DFT results

Hf3ZrSi2 [P-62m]; DFT-r2SCAN; E_form -0.7 eV per atom
LaHf3N4 [P63/mmc]; DFT-r2SCAN; E_form -1.8 eV per atom
Pb2Cd3STe4 [R3m, No. 160]; DFT-PBEsol; E_form -0.3 eV per atom
rutile (titania); RPBE; E_form -2.8 eV per atom; vs measured: formation enthalpy = -943.9 kJ/mol, or -3.261 eV/atom (298 K, CODATA review of thermochemical data)
Ba3Gd2P4S16 [Pbcn, No. 60]; r2SCAN+D4; E_form -1.4 eV per atom
Ti2Zn2Al [P4/m, No. 83]; DFT-r2SCAN; E_form -0.3 eV per atom
FeCoP [Pnma, No. 62]; DFT-r2SCAN; E_form -0.4 eV per atom
Ta5Cr [P-3m1, No. 164]; RPA@r2SCAN; E_form 0.1 eV per atom
Ag4SF2 [I4/mmm, No. 139]; DFT (LDA); E_form -0.6 eV per atom
TiFe6Sn6 [P6/mmm, No. 191]; DFT-r2SCAN; E_form 0.0 eV per atom
Ge3As2P [C2/m]; r2SCAN+rVV10; E_form 0.0 eV per atom
CsMoCl6 [R3m, No. 160]; r2SCAN+U+rVV10; E_form -1.3 eV per atom